Simulation summary

| crystal | symmetry | case | theory | result | measured |
|---|---|---|---|---|---|
| HfSTe | R-3m | - | r2SCAN+rVV10 | lattice constant a 3.795 Å; lattice constant c 38.58 Å; density 7.001 g/cm³; mean distance to the nearest neighbour 2.654 Å; shortest distance from Hf to another atom 2.539 Å | - |
| RbSc(SeO3)2 | P63mc | - | revPBE+D3 | lattice constant a 5.668 Å; lattice constant c 12.192 Å | a = 5.593, c = 12.233 Å (298 K, diffraction) |
| MoAs2 | C2/m | at p = 10 GPa | r2SCAN meta-GGA | lattice constant a 8.922 Å; lattice constant b 3.244 Å; lattice constant c 7.614 Å; density 8.497 g/cm³; mean distance to the nearest neighbour 2.496 Å; shortest distance from Mo to its first shell of neighbours 2.534 Å | MoAs2 (C2/m): a = 9.07, b = 3.3, c = 7.73 Å (powder, X-ray diffraction, on the paper's own axes) |
| Ca2SiTe4 | Cmmm | - | DFT (PBEsol) | lattice constant a 9.300 Å; lattice constant b 12.42 Å; lattice constant c 4.000 Å; density 4.446 g/cm³; mean distance to the nearest neighbour 2.856 Å | - |
| Ge2SiN4 | R3m | - | DFT (PBEsol) | lattice constant a 5.709 Å; lattice constant c 13.97 Å; density 5.796 g/cm³; mean distance to the nearest neighbour 1.866 Å; mean distance from Si to its 4 nearest neighbours 1.861 Å | - |
| Ca4Au5In | P4/mmm | - | r2SCAN meta-GGA | lattice constant a 3.603 Å; lattice constant c 17.57 Å; density 9.173 g/cm³; mean distance to the nearest neighbour 3.082 Å; shortest distance between two atoms 3.004 Å | - |
| chalcopyrite AgGaSe2 | I-42d | - | HSE06 hybrid DFT | lattice constant a 6.020 Å; lattice constant c 11.06 Å; density 5.560 g/cm³; mean distance to the nearest neighbour 2.484 Å; shortest distance from Se to its first shell of neighbours 2.424 Å; longest distance from Se to its first shell of neighbours 2.663 Å | a = 5.985, c = 10.9 Å (chalcopyrite, 298 K), density 5.71 g/cm³ (single crystal) |
| AuCuFe2O4 | P-6m2 | (0001) in-plane biaxial strain of +1.2% | r2SCAN meta-GGA | lattice constant a 3.068 Å; lattice constant c 11.85 Å; density 7.502 g/cm³; mean distance to the nearest neighbour 1.963 Å; shortest distance from Au to its first shell of neighbours 2.052 Å; longest distance from Au to its first shell of neighbours 2.052 Å | - |